First-principles data

1. HfGe₃O₈ [#2], P-1 ordering, 41% unlike pairs: r²SCAN mean atomic volume 9.9 Å^3/atom
2. Cd6Ni [R-3]: HSE12s mean atomic volume 19.5 Å^3/atom
3. ZrTaHf₂ [#225]: optB88-vdW mean atomic volume 20.9 Å^3/atom
4. Nb₅CuB₃ [#140]: r²SCAN mean atomic volume 13.1 Å^3/atom
5. YTaN [#129]: r²SCAN mean atomic volume 16.3 Å^3/atom
6. kesterite copper zinc germanium sulfide [#82]: HSE mean atomic volume 18.9 Å^3/atom
7. Sc2PdAg [Fm-3m]: HSEsol mean atomic volume 18.4 Å^3/atom
8. Na₃Mg₂SbS₆ [#12]: r²SCAN mean atomic volume 20.1 Å^3/atom
9. Zn4Cd6SeSTe8 [P1]: GGA-PBEsol mean atomic volume 29.9 Å^3/atom
10. Au₄AlSn₅ [#12]: r²SCAN mean atomic volume 24.1 Å^3/atom
11. SnGe₇Si₄ [#1], +0.8% (001) biaxial strain: r²SCAN mean atomic volume 23.0 Å^3/atom
12. rhenium diboride (ReB₂) [#166], -0.8% (10-10) biaxial strain: r²SCAN mean atomic volume 8.8 Å^3/atom; vs measured: unstrained ReB2 (P63/mmc): volume = 9.08 Å³/atom (diffraction)